First-principles data

triclinic C3H6N8 in No. 2, at 1 GPa by DSH → calculated smallest direct gap 6.954 eV
rhombohedral Ge3Ru2 in No. 167, (10-10) biaxial strain, ε = -0.5% by HSE06 hybrid DFT → calculated smallest direct gap 1.041 eV, energy relative to the unstrained cell 0.770 meV/atom, mean in-plane stress, positive in tension -1.391 GPa; vs expt.: unstrained Ge3Ru2 (tetragonal high-temperature phase, P-4c2): band gap = 0.34 eV (high-temperature phase, gap derived from resistivity, resistivity vs temperature)
(11-20) rhombohedral LaPSZn surface in No. 166, 10.8 Å slab by HISS → calculated smallest direct gap 2.219 eV
CuPN2 in I-42d, +2.25% uniaxial strain along [110], other dimensions held by r2SCAN meta-GGA → calculated smallest direct gap 2.425 eV
SrSnS2 in P21/m by HSE06 hybrid DFT → calculated smallest direct gap 0.946 eV
rhombohedral arsenic telluride, (0001) biaxial strain, ε = +0.75% by rev-vdW-DF2 (remark: doubtful: the gap is so narrow that the bands may be crossed or inverted) → calculated smallest direct gap 0.042 eV; vs expt.: unstrained As2Te3 (monoclinic, C2/m): band gap = 1.0 eV (0 K)
ilmenite-type ZnGeO3 in R-3 by DSH → calculated smallest direct gap 5.955 eV
trigonal BiGeTe3 in No. 162, sheet, 1-layer slab by rVV10 → calculated smallest direct gap 1.107 eV
rhombohedral lanthanum scandate in No. 148, in the unit cell of LaYO3 by HSE06 hybrid DFT → calculated smallest direct gap 5.538 eV; vs expt.: unstrained LaScO3 (Pnma): band gap = 6.0 eV (onset of optical conductivity)
orthorhombic AlN2Sc in No. 65 by TASK → calculated smallest direct gap 1.849 eV
orthorhombic Cu2S3Si in No. 36, (001) biaxial strain, ε = -1% by DFT (PBEsol) → calculated smallest direct gap 1.379 eV; vs expt.: unstrained Cu2S3Si (Cc): band gap = 2.56 eV (powder)
orthorhombic InO7Pb2Y in No. 74, in the unit cell of YInRu2O7 by GW (G₀W₀@HSE06) → calculated smallest direct gap 2.688 eV